Computed values

TiAlN2(001) [rock salt (100)] on a MnAs(10-10) substrate by r²SCAN+rVV10 => ideal work of separation (W_sep) 1.97 J m⁻², shortest distance across the interface 2.56 Å, contact potential difference -3.25 eV
I7 Li3 Pa1 [Cm, monoclinic] by r²SCAN+rVV10 shifted to the HSE06 gap => refractive index at 589 nm at 12° to the c axis 1.86, refractive index at 589 nm in a direction 28° from the a axis 1.87, refractive index at 589 nm for light polarized along b 1.90
Ir3Ge4 [C2/m] by r²SCAN => bare plasma frequency ωpl 4.28 eV, root-mean-square Fermi velocity 5.28 ×10⁵ m/s, electrical resistivity times electron MFP 15.5 ×10⁻¹⁶ Ω m², smallest principal plasma frequency 2.88 eV, max. plasma freq. 5.85 eV, ρλ along the most favorable axis 9.35 ×10⁻¹⁶ Ω m²
N1 O1 S2 Y3 [C2/m, monoclinic] by TASK => computed Eg^dir − Eg (TASK) 0.09 eV
Mg2 Sc1 Sr1 [P4/mmm, tetragonal] by r²SCAN => energy width ΔE of the hyperbolic window 0.00 eV, absorptive part ε2 of the interband dielectric function averaged from 800 to 2500 nm 27
Au1 Ge1 Ho1 [P6_3mc, hexagonal], hole transport by HSE06 => Seebeck coefficient S at T = 600 K and doping concentration 1e+18 cm⁻³ -27 uV/K, Seebeck coefficient S at T = 600 K and doping concentration 1e+19 cm⁻³ -26 uV/K, Seebeck coefficient S at T = 600 K and doping concentration 1e+20 cm⁻³ -9 uV/K
ScPO4 (scandium phosphate) [P2_1/c, monoclinic] by PBEsol (remark: doubtful) => me* 1.39 mₑ
Bi2 Cs2 O12 V2 W1 [C2/c, monoclinic] by PBEsol => magnetic moment per atom 0.00 μ_B/atom
Pt1 Si3 Y2 [Fmmm, orthorhombic] by r²SCAN => volume-normalised absorption cross-section of a small spherical particle in water over 400–700 nm 12 μm²/μm³, volume-normalised absorption cross-section of a small spherical particle in water over 700–1350 nm 6.1 μm²/μm³
scheelite-type yttrium orthovanadate by PET-OMAD-S (machine-learned potential) => bulk modulus B0 150 GPa; vs measured: bulk modulus 138 GPa (powder, high-pressure XRD)
Cu1 Gd3 In2 Mg3 [P-62m, hexagonal], 155Gd nuclear gamma resonance (NGR) spectrum by r²SCAN => Gd isomer shift relative to the SmPd3 source 0.40 mm/s, gadolinium nuclear quadrupole coupling e²Qq -3.90 mm/s, Vzz(Gd) -8.87 ×10²¹ V/m²
Li2TlMnCl6 [P-1] by r²SCAN+U+rVV10 => Nv at 300 K 1.8e+19 cm^-3, energy separation to the next valence band of the same spin 0.91 eV, depth of the opposite-spin valence-band top below the VBM 0.62 eV
Cl6 K1 Tl2 Tm1 [R-3, rhombohedral] by HSE06 (remark: 4f levels left out) => computed band gap Eg 5.09 eV
Mo1 Pt2 [I4/mmm, tetragonal] by r²SCAN => EFG asymmetry (Mo) 0.00
Ba2Mg2As2O [C2/m] by r²SCAN => energy above the convex hull 56 meV per atom, energy of cohesion 4.00 eV/atom, volumetric mass density 4.79 g/cc
Au2 Bi3 [P2_1/m, monoclinic] by r²SCAN+rVV10 => Bader partial charge averaged over Au sites -0.64 e, Bader partial charge averaged over Bi sites 0.43 e
Mg1 Nb1 Sc2 [Cmmm, orthorhombic] by r²SCAN => ħω_p (intraband, unscreened) 3.83 eV, minimum Drude plasma frequency over polarization directions 3.23 eV, energy of the lowest plasmon mode 12.77 eV, localised surface plasmon Q factor (−ε1/ε2) for 633 nm light 0.21, solar absorptance at zero transmittance 39 %, daylight transmittance of a 10 nm film 26 %
Al3 Sn1 [Pm-3m, cubic] by WC (remark: doubtful) => Fermi velocity averaged over the Fermi surface 10.47 10⁵ m/s
Ca1 Co2 Ru4 Sb7 Ta3 Ti1 V2 [R3m, rhombohedral] by r²SCAN => G-modulus 60 GPa, Young's modulus of elasticity 157 GPa
Ba3Bi2 [R-3c] by r²SCAN+rVV10 shifted to the HSE06 gap => computed offset of the absorption onset above the band gap 0.13 eV, lowest photon energy with direct absorption coefficient α_dir ≥ 10 μm⁻¹ 1.84 eV, direct contribution to the absorption coefficient at 589 nm 29 per μm, ideal solar conversion efficiency of a 0.5 micron thick PV cell without phonon-assisted absorption 27.7 %
I6 Mg2 Sr1 [C2/m, monoclinic], 2D sheet, layer count 1 by r²SCAN+D3(BJ) => VBM depth below vacuum 6.81 eV
Re1 Si1 Ti1 [P-62m, hexagonal] by r²SCAN => CIE L* 81, CIE 1976 a* coordinate -1, color parameter b* 3, chroma (C*ab) 3
Br6 Pb1 Pu1 Tl1 [P-31c, trigonal] by r²SCAN+U => energy above the convex hull 20 meV per atom, volumetric mass density 5.29 g/cc
Al2 Ni1 Ru1 [P4/mmm, tetragonal] by r²SCAN => Re εr at 633 nm wavelength -3.2, ε″(633 nm) 13
Mg6 O8 V1 Zn1 [P4/mmm, tetragonal], 300 K by r²SCAN+U => lattice contribution to the thermal conductivity along a within one grain of size 100 nm 12 W/m-K, lattice thermal conductivity κL of an individual 100 nm crystallite along the b axis 12 W/m-K, κL ∥ c (within one 100 nm grain) 7.5 W/m-K
rhombohedral MoS2(0001) on a Rb3AuO(110) substrate by r²SCAN+rVV10 => ideal work of separation (W_sep) 0.38 J m⁻², shortest distance across the interface 3.25 Å
P-31m CdAs2O6(10-12) on I-42d SiO2(001) by r²SCAN+rVV10 => shortest distance across the interface 1.59 Å
As11 Li3 [Cm, monoclinic] by r²SCAN shifted to the HSE06 gap => computed offset of the absorption onset above the band gap 0.72 eV, lowest photon energy with direct absorption coefficient α_dir ≥ 10 μm⁻¹ 2.49 eV, direct contribution to the absorption coefficient at 589 nm 3.4 per μm, ideal solar conversion efficiency of a 0.5 micron thick PV cell without phonon-assisted absorption 13.9 %
Al2CO (aluminum monoxycarbide) [R-3m, rhombohedral], conduction-band electrons by r²SCAN + SOC => Seebeck coefficient S at T = 900 K and doping concentration 1e+18 cm⁻³ -492 uV/K, Seebeck coefficient S at T = 900 K and doping concentration 1e+19 cm⁻³ -298 uV/K, Seebeck coefficient S at T = 900 K and doping concentration 1e+20 cm⁻³ -125 uV/K
Bi12 O20 Sn1 [I23, cubic], XPS Bi 4f signal, reference: bismuth, in space group 166 by r²SCAN => core-electron binding energy (CEBE) measured from the VB top 157.05 eV, core-level shift 0.05 eV, initial-state core-level shift -1.14 eV, final-state contribution to the core-level shift 1.20 eV
Ba5 Nb4 O15 [P-3m1, trigonal], Al_Nb (3-fold site), 1/4 substitution by M06-2X => computed electronic gap between occupied and empty levels 4.063 eV, net spin magnetic moment per cell 2 μ_B, largest local magnetic moment (spin contribution) 0.566 μ_B
Bi2Se3 [Fddd], carriers: electrons by HSE06 => HSE06 minimum same-k energy spacing from the lowest conduction band to the next near the conduction band minimum (up to 5 eV) 0.00 eV